When Sr2BN2(N3) (C2/m) is calculated with r2SCAN meta-GGA, the calculated VBM–CBM gap is 2.8 eV.
We ran r2SCAN meta-GGA on cubic ScMoReOs (F4̄3m) and found that its mean atomic volume is 16 Å3/atom.
We ran HSE06 hybrid DFT on orthorhombic RbCuO (Cmcm) and found that its mean atomic volume is 24 Å3/atom. When RbCuO (I4/m) is measured, the volume is 22.12 Å³/atom (diffraction).
When ZnTe (F-43m) is calculated with DFT (PBEsol), the average lattice thermal conductivity at room temperature is 22.22 W/(m·K) and the average κL at room temperature (isotopically pure) is 23.48 W/(m·K). Measurements on it find a thermal conductivity of 0.18 W/(cm K) (300 K, lattice part).
When tetragonal ThFe₂Ge₂ (I4/mmm) is calculated with r2SCAN meta-GGA, the density is 9.21 g/cm³, the energy relative to competing phases is -7 meV atom⁻¹, the cohesive energy Ec is 5.03 eV atom⁻¹ and the DOS at the Fermi level is 0.36 per eV per atom.
We ran r2SCAN, of the electrons alone, at long wavelengths on 3R-LaCuO₂ and found that its refractive index n is 2.138 and its birefringence is 0.138.
We ran the Bethe-Salpeter equation (on r2SCAN's bands) on orthorhombic K₂PtH₂ (Fddd) (gap: G0W0) and found that its Bethe-Salpeter binding energy Eb of the first singlet exciton is 0.348 eV, its splitting between the lowest singlet exciton and the first bright exciton is 0.000 meV, its offset above S1 of the lowest singlet exciton that is not optically dark is 0.000 meV, its total oscillator strength f_tot of the first bright exciton is 0.59 per nm³ and its f_osc (first bright exciton, optimal polarization) is 1.8 per nm³.
When orthorhombic ZrCoGe (Pnma) is calculated with r2SCAN meta-GGA, the maximum local magnetic moment is 1.18 Bohr magnetons, the saturation magnetization is 0.00 T, the magnitude of the spin polarisation of the Fermi-level density of states is 0.0 % and the energetic preference for ferromagnetism over the lowest-lying alternative ordering is -10 meV per magnetic atom.